antimony triselenide (01$\bar{1}$2) (space group R$\bar{3}$c), Se-terminated, with Sb beneath; r²SCAN+rVV10; specific surface energy: 0.18 J/m2
O$_{8}$Se$_{2}$Ti$_{3}$Y$_{3}$ (space group P2$_{1}$/m); hybrid DFT (HSE06); largest magnitude of the magnetisation integrated over one Ti-centred atomic sphere: 0.62 μB
NdSm$_{2}$Tb$_{5}$ intermetallic (space group Pbam); DFT (r2SCAN); electronic density of states at the Fermi level N(E$_{F}$): 1.27 per eV per atom
RhIr$_{2}$Ga$_{3}$ intermetallic (space group P4/mmm); DFT (r2SCAN); spectral reflectance R(λ) at 450 nm: 47 %; spectral reflectance R(λ) at 550 nm: 46 %; spectral reflectance R(λ) at 633 nm: 47 %; spectral reflectance R(λ) at 650 nm: 48 %
EuGeS$_{4}$Zn (space group Fddd); HSE06+D3; mean atomic volume: 22.1 Å³/atom; vs expt.: volume 23.04 Å³/atom (296 K, diffraction)
LaInO (space group P4/nmm); hybrid DFT (HSE06); theoretical band gap with SOC: 0.00 eV
B$_{2}$CSe (space group I$\bar{4}$2d); DFT (PBEsol); mean atomic volume: 9.7 Å³/atom
KSnFI2 (space group P21/m), +3% biaxial strain in the (001) plane, other dimensions held; rVV10 (remark: without LO-TO splitting); maximum zone-center phonon frequency (no LO-TO splitting): 372 cm^-1